Computed values

C17H13IN2O2Pd [#2] by r²SCAN+rVV10 -> energy of formation -0.10 eV per atom
AgLaPbTe3 [#11] by r²SCAN+rVV10 -> energy of formation -0.95 eV per atom
Al3Ga2In2P7 [#160] by PET-MAD-S 1.6 (machine-learned potential) -> energy of formation -0.54 eV per atom
SnInAu [#46] by PET-OMat-S (machine-learned potential) -> energy of formation -0.14 eV per atom
Au2Ir3La6 [#12] by DFT-r2SCAN -> energy of formation -0.82 eV per atom
Sc4Cu3Te8 [#44] by r²SCAN+rVV10 -> energy of formation -0.98 eV per atom
NiMoGe [#62] by DFT-PBEsol -> energy of formation -0.25 eV per atom
α-NbO2 [#88] by DFT (LDA) -> energy of formation -2.90 eV per atom [measured: formation enthalpy = -2.75 eV/atom (298 K, thermochemical tables)]
PtYBa2O6 [#225] by DFT-r2SCAN -> energy of formation -2.51 eV per atom
TaNb4N5 [R-3m] by DFT-r2SCAN -> energy of formation -1.12 eV per atom
Au2Ge [#12] by DFT-r2SCAN -> energy of formation 0.12 eV per atom
Ba2CmRuO6 [Fm-3m] by DFT-r2SCAN -> energy of formation -2.64 eV per atom
SnInLa4Ge4 [#83] by DFT-r2SCAN -> energy of formation -0.88 eV per atom
Nd3SrTe4 [#166] by DFT-r2SCAN -> energy of formation -1.75 eV per atom
orthorhombic CaHfO3 [Pnma], no spin by DFT-r2SCAN -> energy of formation -3.65 eV per atom [measured: CaHfO3 (Pnma): formation enthalpy = -425.1 kcal/mol, or -3.687 eV/atom (298 K)]
VCdRbCl6 [#5] by r²SCAN+U+rVV10 -> energy of formation -1.62 eV per atom
Co3VS4 [#215] by rSCAN -> energy of formation -0.56 eV per atom
MgCrO3 [P-1] by r²SCAN+U -> energy of formation -2.44 eV per atom
Hf(S1−xOx)2 (x = 0.2565) [#164], random mixed crystal by r²SCAN+rVV10 -> energy of formation -2.23 eV per atom
Zn2ScY [#123] by DFT-r2SCAN -> energy of formation -0.39 eV per atom
YbSnI4 [P2/m] by r²SCAN+rVV10 -> energy of formation -1.14 eV per atom
LiTlHgS2 [C2/m] by r²SCAN+rVV10 -> energy of formation -0.63 eV per atom
CoCaF6 [#148] by r²SCAN+U -> energy of formation -2.70 eV per atom
Hf2Cu4ZnAl [P-3m1] by DFT-r2SCAN -> energy of formation -0.29 eV per atom